DFT results

Tl6IBr5 [C2/m] by r²SCAN+rVV10 → effective mass of holes in the [10−1] direction 0.39 m_0, hole effective mass along b 0.45 m_0, effective mass of holes in the [101] direction 0.46 m_0
CaIrPtAl2 [No. 129] by r²SCAN → hyperbolic bandwidth 0.00 eV, mean imaginary dielectric constant ε₂ due to interband transitions at wavelengths of 800 to 2500 nm 32
HfZrFe [No. 12] by r²SCAN → atomic volume 19 Å^3/atom
TcRu3 [No. 194] by r²SCAN → atomic volume 14 Å^3/atom
C6H18ClN3O7S [No. 159] by r²SCAN+rVV10 → atomic volume 8 Å^3/atom; vs expt.: volume = 8.16 Å³/atom (300 K, diffraction)
yttrium tantalate [No. 12] by PET-OMat-S+D3(BJ) (machine-learned potential) → GH 37.97 GPa, Young's modulus (Voigt–Reuss–Hill average) 105.2 GPa, Voigt-Reuss-Hill Poisson ratio ν_VRH 0.385, longitudinal sound velocity vl (polycrystalline) 5.803 km/s, polycrystalline transverse sound velocity 2.510 km/s, Debye characteristic temperature from elastic data 339.8 K; vs expt.: YTaO4 (P2/c): Young's modulus = 182 GPa (film, nanoindentation)
NaYRuH6 [F-43m], Y vacancy, in the growth that favours it most by r²SCAN with HSE06 band edges (remark: further charges may be stable) → defect formation energy ΔHD,q (q = +3, EF = EV) 4.24 eV, defect formation energy ΔHD,q (q = +2, EF = EV) 4.61 eV, defect formation energy ΔHD,q (q = +1, EF = EV) 5.62 eV, defect formation energy ΔHD,q (q = 0, EF = EV) 7.06 eV, defect formation energy ΔHD,q (q = -1, EF = EV) 8.67 eV, defect formation energy ΔHD,q (q = -2, EF = EV) 11.55 eV
Sr3Gd4O9 [No. 146], temperature: 300 K by r²SCAN → ω at 50% κph accumulation 48 cm^-1, ω at 90% κph accumulation 135 cm^-1
Cs2PtC2 [No. 164], electrons by HSE06 + SOC → highest power factor normalised by the relaxation time at room temperature with a Seebeck coefficient of magnitude no less than 100 microvolts per K 5.6 ×10¹⁰ W/(m K² s)
defect pyrochlore lead metastannate by r²SCAN → optical absorption per unit volume of a small spherical particle in water between 400 and 700 nm 7.4 μm²/μm³, optical absorption per unit volume of a small spherical particle in water between 700 and 1350 nm 7.8 μm²/μm³
Mo3VS8 [No. 187], +0.75% equibiaxial strain in (0001) by rev-vdW-DF2 → atomic volume 18 Å^3/atom
MnTeS [No. 216] by r²SCAN → E above hull 139 meV atom⁻¹, cohesive energy 3.43 eV atom⁻¹, ρ 5.13 g/cc, formation energy per atom including spin-orbit coupling -0.610 eV atom⁻¹
PbBiO(PO4) [P-1], at 300 K by r²SCAN → median mean free path Λ of thermal energy carriers 13 nm, median phonon group velocity (heat-carrying modes) 1.9 km/s, median relaxation time τ of the heat carriers 6.7 ps
Ba2SrTeO6 [R-3], interstitial H by r²SCAN with HSE06 band edges → emission linewidth at room temperature for hole capture by the -1 charge state 0.72 eV
CdGa4P4S [R3m], S on P's site, site 3a at 0 0 0.05 by HSE → (0/+1) level relative to the valence band maximum 2.34 eV, donor ionization energy (0/+1) 0.02 eV
V3MnFe [No. 12] by r²SCAN → 3d-projected electron count per V site in the occupied bands 4.0, DOS-weighted average of E − EF over occupied V 3d states -2.09 eV, 3d-projected electron count per Mn site in the occupied bands 5.9, DOS-weighted average of E − EF over occupied Mn 3d states -2.23 eV, 3d-projected electron count per Fe site in the occupied bands 6.8, DOS-weighted average of E − EF over occupied Fe 3d states -2.66 eV